Task: estimate the r2SCAN result for sodium lithium beryllium fluoride (NaLiBeF₄) (No. 82).
Answer: high-frequency dielectric constant 1.80, wavenumber of the softest optical phonon 145 cm^-1, highest optical phonon frequency for q → 0 including the nonanalytic term 910 cm^-1 and Pekar factor 1/ε∞ − 1/ε_0 0.373

Task: estimate the r2SCAN+U result for magnesium cobalt manganese oxide (MgCo₂Mn₂O₈) (No. 44).
Answer: E above hull 31 meV/atom and mass density 4.77 g/cm^3

Task: estimate the SCAN result for rock salt strontium monoxide.
Answer: mean atomic volume 17 Å3/atom
Experimentally, it has a volume of 14.99 Å³/atom (diffraction).

Q: What does PBEsol give for LiCl2 (P-1)?
A: The cell length a is 4.060 angstrom, the cell length b is 4.155 angstrom, the cell length c is 9.320 angstrom, the mass density is 1.906 g/cm^3, the average nearest-neighbor distance ⟨dNN⟩ is 2.267 angstrom and the shortest interatomic distance is 2.056 angstrom.

Q: What does r2SCAN+U give for a BaCoP₂O₇(100) slab (No. 2) (O-terminated, with O and BaCoO beneath, from the bulk band edges)?
A: The CBM depth below vacuum is 2.9 eV.

Q: What does PBEsol+U give for orthoferrite EuFeO₃ (remark: without LO-TO splitting)?
A: The highest Γ-point phonon frequency is 624 cm^-1.
When it is measured, the highest zone-centre phonon is 638.1 cm⁻¹ (powder, 80 K, Raman).

Task: estimate the PET-MAD-S 1.6 (machine-learned potential) result for Bi2O2Te (I4/mmm) (+2% uniaxial strain along [001]) (remark: without LO-TO splitting).
Answer: highest Γ-point phonon frequency 397 cm^-1

Q: What does GW (G0W0@r2SCAN) give for indium gallium aluminum phosphide (In₃Ga₂AlP₆) (No. 21) (at the lattice parameters of In₃Ga₂AlAs₆)?
A: The calculated lowest direct bandgap is 1.287 eV.

Task: estimate the r2SCAN-L result for HfAl5 (Cmmm) (+2% uniaxial strain along [001]).
Answer: density of states N(E) averaged over approximately EF ± 0.2 eV 0.547 states/eV per atom, E_strained − E_unstrained 1.459 meV/atom and uniaxial stress (+ tensile, − compressive) 1.813 GPa

Q: What does r2SCAN+rVV10 with HSE06 band edges give for orthorhombic lead(II) oxide (100) grown on tetragonal Ba₂ZrO₄(110)?
A: The valence band discontinuity ΔEv (positive if higher in PbO) is 1.03 eV and the conduction band discontinuity ΔEc (positive if higher in PbO) is -0.68 eV.

Task: estimate the r2SCAN result for In2AlGaSe6 (R3m) (1 + 1 superlattice).
Answer: orientationally averaged effective hole mass (harmonic average) 0.734 mₑ

Task: estimate the r2SCAN result for 4H-SiC(0001) with a Ti₂AlC overlayer.
Answer: energy per unit interface area -0.98 J/m^2

Q: What does r2SCAN give for intermetallic Ta₂NbWRu₂ (No. 65) (+3% strain along [001], no Poisson relaxation) (remark: without LO-TO splitting)?
A: The highest Γ-point phonon frequency is 226 cm^-1.

Q: What does a search for hops corrected in HSE06 (with a learned potential, which alone relaxed some or all structures) give for FeAs₂O₆ (No. 162)?
A: The HSE06 diffusion barrier for interstitial copper along the most favourable path is 0.061 eV.

Q: What does SCAN+rVV10 give for gallium aluminum telluride (GaAlTe₃) (No. 36)?
A: The enthalpy of formation is -0.4 eV/atom.

Task: estimate the r2SCAN+rVV10 with HSE06 band edges result for interstitial Au in gold niobium telluride (Au₃NbTe₄) (No. 215) (remark: further charges may be stable).
Answer: ZPL position for hole capture by a center of charge 0 0.89 eV, E_rel (h⁺ capture at q = 0) 0.04 eV, peak emission energy Eem for hole capture at charge 0 (if radiative) 0.85 eV and PL FWHM (300 K, hole capture, initial charge 0) 0.11 eV

Q: What does r2SCAN give for Al₁₁O₁₅N (No. 1)?
A: The NLO coefficient d_powder is 0.14 pm/V, the largest nonlinear optical coefficient d with fundamental and second harmonic polarised in the same direction is 0.23 pm/V and the Miller's ratio is 0.015 pm/V.

Task: estimate the HSE06 result for electrons in Ca3Ge2As4 (P21/c).
Answer: maximum S²σ/τ at room temperature 13 ×10¹⁰ W/(m K² s), maximum S²σ/τ at 600 K 29 ×10¹⁰ W/(m K² s) and maximum S²σ/τ at 900 K 42 ×10¹⁰ W/(m K² s)

Task: estimate the DD-RSH-CAM result for ZrGeO₄ (zirconium orthogermanate) (No. 119).
Answer: calculated lowest direct bandgap 6.725 eV

Q: What does PBEsol+DMFT at 600 K with a fixed double counting, paramagnetic give for Pd5Te7 (C2/m)?
A: The DMFT spectral gap in the paramagnetic state is 0.0 eV, the DMFT mass enhancement is 1.03, the γ_DMFT per f.u. is 14.9 mJ/(mol K²), the maximum DMFT instantaneous local moment √⟨m_z²⟩ is 0.80 μ_B and the maximum persistent local moment μ_loc (one Cartesian component, paramagnetic DMFT) is 0.03 μ_B.

Task: estimate the r2SCAN result for Laves phase Ti₂Ni₃Si.
Answer: mean Bader atomic volume of titanium 10.2 Å3, mean Bader atomic volume of nickel 13.3 Å3 and mean Bader atomic volume of silicon 13.8 Å3

Task: estimate the r2SCAN result for intermetallic Ti₂AgAl (No. 123).
Answer: total magnetic moment per atom 0.0 μ_B/atom

Task: estimate the r2SCAN+rVV10 result for cesium barium lead sulfide (Cs₂BaPb₂S₄) (No. 12).
Answer: valence-band separation Ev1 − Ev2 0.47 eV

Q: What does PBEsol give for gallium aluminum nitride (Ga₄Al₃N₇) (No. 160)?
A: The lowest optical-branch frequency at the BZ center (negative for an imaginary mode) is 85.13 cm^-1.